## thiospinel ZnCr<sub>2</sub>S<sub>4</sub>
optB88-vdW results
spin magnetic moment of Cr: 2.63 Bohr magnetons

## spinel ZnCr<sub>2</sub>Se<sub>4</sub>
HSEsol results
spin magnetic moment of Cr: 2.96 Bohr magnetons
lab value: ordered moment 3 μB (for Cr, 4.2 K)

## L12 CrPt3 [Pm-3m]
GGA-PBEsol results
spin magnetic moment of Cr: 2.62 Bohr magnetons
spin magnetic moment of Pt: 0.03 Bohr magnetons
lab value: ordered moment 2.88 μB (for Cr, polarized neutron diffraction), ordered moment 0.27 μB (Cu3Au (L1_2) type, for Pt, 298 K, antiparallel to Cr moment, neutron diffraction)

## Cr2 Mg1 O4 [Fd-3m]
vdW-DF-cx results
spin magnetic moment of Cr: 2.33 Bohr magnetons
lab value: ordered moment 2.2 μB (spinel, for Cr)

## C1 Cr2 Ga1 [P6<sub>3</sub>/mmc]
HSEsol results
spin magnetic moment of Cr: 2.15 Bohr magnetons